DFT results

1. Zr0.975Si0.025O2 (P21/c), random alloy: HSE06 calculated band gap 5.2 eV
2. Li3TaO4 (Pmn21), at 2.5 GPa: GGA-PBEsol calculated band gap 3.8 eV [measured: Li3TaO4 (alloy, Fm-3m) at ambient pressure: band gap = 4.65 eV]
3. TlNbOCl4 (Pbca): HSE06 calculated band gap 2.9 eV
4. Cd4TeSe3 (Pmm2): an optimally tuned hybrid with spin-orbit coupling calculated band gap 1.6 eV